Simulation summary

Ra2CmTaO6 [Fm-3m] by r²SCAN => ⟨V_Bader⟩(Ra) 26.2 Å³, average QTAIM atomic volume of Cm 16.4 Å³, ⟨V_Bader⟩(Ta) 8.9 Å³, ⟨V_Bader⟩(O) 14.1 Å³
antiperovskite AuCa3N, temperature: 300 by PET-MAD, anharmonic (SCPH), at 300 K, on a structure that the potential relaxed and DFT didn't => mean atomic volume at 300 K by SCPH with a machine-learned force field (MLFF) 22.51 Å3/atom [observed: volume = 22.42 Å³/atom (diffraction)]
Ca2SeS [R-3m] by HSE06 => optical permittivity ε_opt 4.72, refraction index 2.17, optical birefringence 0.004, R (below Eg) 0.137, αe 13.0 Å³ per formula unit
MoNi4 on InGaAs2(110) by r²SCAN => interface energy E_int 0.77 J m⁻²
cadmium oxide [R3m, #160], +2% uniaxial strain along [0001] by B3LYP+SOC => computed minimum vertical band gap 1.332 eV, strain energy 1.811 meV/atom, axial stress under uniaxial loading (tensile positive) 1.777 GPa [observed: unstrained CdO (rocksalt, Fm-3m): smallest direct gap = 2.3 eV (optical band gap)]
MgMn5CrP6O24 [P1, #1] by r2SCAN+U => saturation magnetisation μ_0M_s 0.24 T
GdKTe4 [P4/nbm, #125], at 300 K by r2SCAN+rVV10 => κ-weighted median phonon group velocity for transport along the least conductive direction 1.0 km/s, median lifetime of heat-carrying phonons along the direction of lowest thermal conductivity 19 ps
CoPdP2O7 [C2] by r2SCAN+U => energy separation to the next valence band of the same spin 0.00 eV
Ni5O6 [C2/m, #12] by PBEsol+DMFT at 600 K => proportion of states on the magnetic ions at the poorer edge of the DMFT band gap, defined as 0 if the gap is absent or set by a broad band 40 %
Ge0.125Si0.875/Ge0.84375Si0.15625 heterojunction, pseudomorphic on Si0.3125Ge0.6875(001) by HSE06 with spin–orbit coupling => electron barrier from Ge0.125Si0.875 into Ge0.84375Si0.15625 0.643 eV, hole barrier from Ge0.125Si0.875 into Ge0.84375Si0.15625 -0.464 eV, computed energy gap of Ge0.125Si0.875 0.706 eV, computed energy gap of Ge0.84375Si0.15625 0.884 eV
NiCo2Fe3 [P2/m, #10] by PBEsol+SOC => net spin moment 1.99 μB per atom
calcium zinc oxysulfide [P63mc, #186] by r²SCAN (remark: signs depend on the cell's orientation) => NLO coefficient d33 -5.15 pm/V, NLO coefficient d31 -0.93 pm/V